Calculations on HfZrAuAg (space group P4mm) with r²SCAN yield an atomic volume of 20 Å³ per atom.

With r²SCAN, we obtain for BaAg3 (space group Pmmn) an atomic volume of 27 Å³ per atom.

With r²SCAN, we obtain for BaGe₂NbN₅ (space group P6̄2c) an atomic volume of 15 Å³ per atom.

With r2SCAN+rVV10, we obtain for ZnAlSbTe (space group R3m) an atomic volume of 29 Å³ per atom.

With SevenNet-l3i5 (machine-learned potential), we obtain for Al₄N₂PSb (space group Cm) an atomic volume of 15 Å³ per atom.

Calculations on rutile stannic oxide (space group P4₂/mnm) with PBEsol yield an atomic volume of 12 Å³ per atom. Measurements on it find a volume of 11.92 Å³/atom (diffraction).

With r2SCAN+U, we obtain for MnVF5 (space group C2/c) an atomic volume of 13 Å³ per atom.

Calculations on a random alloy of Ti0.75Zr2.25Si (space group P42/n) with r²SCAN yield an atomic volume of 20 Å³ per atom.

Calculations on Na8HfSb4 (space group Fd-3m) with r2SCAN+rVV10 yield an atomic volume of 30 Å³ per atom.

Calculations on SrCaAgIn (space group F-43m) with r²SCAN yield an atomic volume of 29 Å³ per atom.

Calculations on La₄CSeS (space group Imma) with PBEsol yield an atomic volume of 28 Å³ per atom.

With PBEsol, we obtain for HfThBr8 (space group I-4m2) an atomic volume of 29 Å³ per atom.

With PBEsol, we obtain for Sc₂TiCu (space group P4/mmm) (uniaxially strained by -1% along [001]) an atomic volume of 18 Å³ per atom.

Calculations on CuFeAtO₆ (space group P4₂nm) with r2SCAN+U yield an atomic volume of 11 Å³ per atom.

Calculations on TiNbMoCu (space group F4̄3m) (-1% isotropic strain within the (001) plane) with r2SCAN+SOC yield an atomic volume of 15 Å³ per atom.

With HSE06, we obtain for NaAs₃O₄Br₂ (space group Amm2) an atomic volume of 16 Å³ per atom.

With r²SCAN, we obtain for cuprite-type silver(I) oxide an atomic volume of 18 Å³ per atom. In experiments on it, the volume is 17.98 Å³/atom (diffraction).

Calculations on CsTe₃I (space group P1̄) with r²SCAN yield an atomic volume of 48 Å³ per atom.

With HSE12+SOC, we obtain for HfIrCu (space group Cmcm) (+1.6% isotropic strain within the (010) plane) an atomic volume of 16 Å³ per atom.

With PBEsol, we obtain for Sc4CSeS2 (space group P-1) (-2.4% biaxial strain in the (001) plane) an atomic volume of 16 Å³ per atom.

With r²SCAN, we obtain for Ce5Zr3O16 (space group C222) an atomic volume of 13 Å³ per atom.

With HSE06, we obtain for BeGePAs (space group Cc) an atomic volume of 19 Å³ per atom.

With r²SCAN, we obtain for Tb3FeAlS7 (space group P63) an atomic volume of 21 Å³ per atom.

With revPBE, we obtain for Cs3Nb2AsSe11 (space group Cc) an atomic volume of 38 Å³ per atom. Measurements on Cs3Nb2AsSe11 (Cc) find a volume of 31.08 Å³/atom (diffraction).